Simulation summary

According to DFT (r2SCAN), SrMn3Al9 (C2/m) has a magnetization M of 0.00 μB/atom.
At the HSEsol level, the silver zirconium titanium selenide Ag32Zr7TiSe32 (No. 121) shows a magnetization M of 0.00 μB/atom.
According to DFT (r2SCAN), the palladium vanadium selenide Pd2VSe4 (No. 55) has a magnetization M of 0.00 μB/atom.
According to DFT (r2SCAN), Sr3Os2O9 (R-3m) has a magnetization M of 0.00 μB/atom.
According to r2SCAN+rVV10, ZnInGaTeS3 (P2/m) has a magnetization M of 0.00 μB/atom.
According to r2SCAN+U, CuHgPu2O8 (P2/m) has a magnetization M of 0.00 μB/atom.
At the r2SCAN+rVV10 level, Eu2TeI2 (No. 166) shows a magnetization M of 2.80 μB/atom.
Experimentally, CrSiTe3 (R-3) has a saturation moment per atom of 0.572 μB (single crystal, 2 K, SQUID magnetometry). At the r2SCAN+rVV10 level, CrSiTe3 (chromium silicon telluride) (No. 148) shows a magnetization M of 0.60 μB/atom.
According to hybrid DFT (HSE06), intermetallic Cr2Pd3Pt3 (No. 69) (ferromagnetic order) has a magnetization M of 0.72 μB/atom.
At the DFT (PBEsol) level, intermetallic Sn3FeNi12 (No. 123) shows a magnetization M of 0.34 μB/atom.
According to DFT (r2SCAN), the titanium selenide Ti3Se4 (No. 35) has a magnetization M of 0.00 μB/atom.
According to r2SCAN+rVV10, the strontium gold silicide SrAu3Si2 (No. 63) has a magnetization M of 0.00 μB/atom.